LiAgCeBr₆ [P3̄1c] / DFT-HSE06 / calculated minimum direct energy gap 2.01 eV / calculated electronic band gap Eg with SOC included 1.90 eV
Mg5Al [P1] / DFT-r2SCAN / DOS at the Fermi level 0.39 per eV per atom
YSc₂InN₄ [I4̄m2], biaxial ε∥ = -0.8%, (001) plane / DFT-PBEsol / mean atomic volume 12.2 Å3/atom
K₂NaSb [P6₃/mmc] / r2SCAN+rVV10 / 3p-projected electron count per K site in the occupied bands 6.0 / mean energy of the filled potassium 3p states measured from the valence band edge -14.73 eV / 5s-projected electron count per Sb site in the occupied bands 1.8 / mean energy of the filled antimony 5s states measured from the valence band edge -7.47 eV / 5p-projected electron count per Sb site in the occupied bands 4.8 / mean energy of the filled antimony 5p states measured from the valence band edge -0.56 eV
AgAlSi3O8 [P-1] / DFT-r2SCAN / heat of formation -2.75 eV per atom
TaTiSi₄ [Amm2], constrained to the ZrTiSi₄ lattice / DFT-PBEsol / total EPC strength λ 0.711 / electronic MFP λe (T = 300 K) 3.690 nm
CaSn(PO₄)₂ [C2/c] / DFT-r2SCAN / avg. Bader vol. (Ca) 12.5 Å³ / avg. Bader vol. (Sn) 9.5 Å³ / avg. Bader vol. (P) 2.8 Å³ / avg. Bader vol. (O) 15.3 Å³
Sc₄In₂O₉ [P3̄c1] / DFT-r2SCAN / heat of formation -3.14 eV per atom
NiGe/diamond(100) Schottky contact / DFT-r2SCAN / interfacial energy per unit area (γ_int) 3.96 J/m²
La₄YMg₂ [R3̄m] / DFT-r2SCAN (remark: metallic, and in good metals electrons carry most of the heat) / Pugh ratio (K/G) 2.25 / P-wave velocity VP 3.26 km s⁻¹ / shear wave velocity 1.72 km s⁻¹ / average sound velocity 1.93 km s⁻¹ / Debye temperature (ΘD) 178 K / κ_min 0.36 W/m·K
Pt [Fm3̄m] / MS2 / cell parameter a 3.907 Å; vs experiment: a = 3.923 Å (fcc, 298 K, X-ray diffraction)
TiTa₅B₁₂ [P6/mmm] / DFT-r2SCAN / incompressibility 309 GPa
Zr impurity at the Ni site of the NiSi(001)/Si(001) heterointerface, 1.12×10¹⁴/cm² / DFT-HSE06 (remark: another sort of site lies lower; the contact is strongly strained; an idealized interface; the same calculation in r2SCAN failed its lab check) / relative energy (substituting for Ni in atomic layer 3 of NiSi, vs. main interface site) 0.00 eV / dopant energy on the Ni sublattice deep inside NiSi, relative to the primary interface site 2.63 eV
YCF [C2/m] / DFT-r2SCAN / shear elastic modulus 37 GPa / tensile modulus 96 GPa
ordered MoSe₀.₅S₁.₅ [P3m1] / r2SCAN+rVV10 / energy above the convex hull 7 meV per atom / atomization energy per atom 4.91 eV per atom / theoretical density 5.44 g/cm³
Ca₃CdON₂ [P4/mmm] / DFT-r2SCAN / nearest-neighbour bond length d(Cd–N) 2.06 Å / nearest-neighbour bond length d(Ca–O) 2.28 Å / nearest-neighbour bond length d(Ca–N) 2.47 Å
Cu(O₂)(SeO₃) [P2₁/c] / DFT-r2SCAN / n-type DOS effective mass 4.5 m_e / CB effective density of states at room temperature 2.4e+20 per cm³ / CB1–CB2 separation within the CBM spin channel 0.00 eV / hole effective mass mp* 6.0 m_e / density-of-states mass md* for holes 6.7 m_e / effective DOS Nv (T = 300 K) 4.3e+20 per cm³
crystalline WYC2 on amorphous HfO2 with 4.5 O/nm² between them / DFT-r2SCAN (remark: a learned potential made the glass) / separated-electrode WF 3.579 eV
La₆RhAu₃ [P2₁/c] / DFT-r2SCAN / nearest-neighbour bond length d(La–Rh) 2.78 Å / nearest-neighbour bond length d(La–Au) 3.00 Å
CaHf2Rh3 [P4/mmm] / DFT-r2SCAN / incompressibility 121 GPa
C₈H₉CuN₅O₃S [P1̄] / r2SCAN+rVV10 / heat of formation -0.09 eV per atom
WOF₄ [C2/c] / rVV10 / incompressibility 14 GPa
Fe₂Ga [I4/mmm] / DFT-r2SCAN / mean atomic volume 12.4 Å3/atom
ordered AgBSe₀.₅S₁.₅ [C2], holes / r2SCAN + spin-orbit coupling / maximum PF/τ at room temperature 23 ×10¹⁰ W/(m K² s) / maximum PF/τ at 600 K 56 ×10¹⁰ W/(m K² s) / maximum PF/τ at 900 K 77 ×10¹⁰ W/(m K² s)
Sc₃Zn₉Al₂ [Immm] / DFT-r2SCAN / Sc 3d partial density of states at the Fermi level per eV per Sc atom 0.94 / Zn 3d partial density of states at the Fermi level per eV per Zn atom 0.011 / Al 3p partial density of states at the Fermi level per eV per Al atom 0.28
PdPtCuIn [Pmmm] / DFT-r2SCAN (remark: metallic, and in good metals electrons carry most of the heat) / Pugh ratio (K/G) 2.62 / P-wave velocity VP 4.45 km s⁻¹ / shear wave velocity 2.24 km s⁻¹ / average sound velocity 2.51 km s⁻¹ / Debye temperature (ΘD) 301 K / κ_min 0.81 W/m·K
inverse perovskite Sr₃SnO, under +3% shear between [110] and [001] / DFT-PBEsol / energy relative to the unstrained structure 3.053 meV per atom / τ 1.237 GPa
PdPtF8 [Imm2] / DFT (LDA) (remark: doubtful: it relaxed to a cell whose proportions differ from the given one's by over 8%) / heat of formation -1.43 eV per atom
NaAsS₂ [P2₁/c], at the r2SCAN geometry / G0W0 from r2SCAN / calculated VBM–CBM gap 2.57 eV; vs experiment: band gap 2.23 eV
vertical Cu₂WS₄/BiITe heterostructure of monolayers / r2SCAN+rVV10 / interlayer binding energy 11.8 meV/Å² / d_interlayer 3.36 Å / interface dipole 0.0505 eV
Ru₇Ni₃ [P6̄m2] / DFT (LDA) / electronic DOS in a window of about ±0.4 eV centered on the Fermi energy 1.193 states/eV per atom / DOS spin polarization near EF -7.69 % / max. atomic spin moment ms 0.308 Bohr magnetons
PbZrO4 [I41/a] / AMSET without the carriers' screening of phonons (r2SCAN's bands fitted to HSE06's, with spin-orbit coupling) / relative contribution of polar optical phonons to electron scattering in the pure crystal at 900 K 99 % / best-to-worst-axis S²σ ratio at 900 K from AMSET, at the electron concentration that maximizes the best-axis S²σ 2.4 / maximum n-type power factor along the best axis at 900 K (AMSET) 2.9 μW/(cm K²) / σ (AMSET, ne = 10¹⁹ cm⁻³, T = 900 K) 10 S/cm / μe (n = 10¹⁹ cm⁻³, 900 K, AMSET) 6 cm²/Vs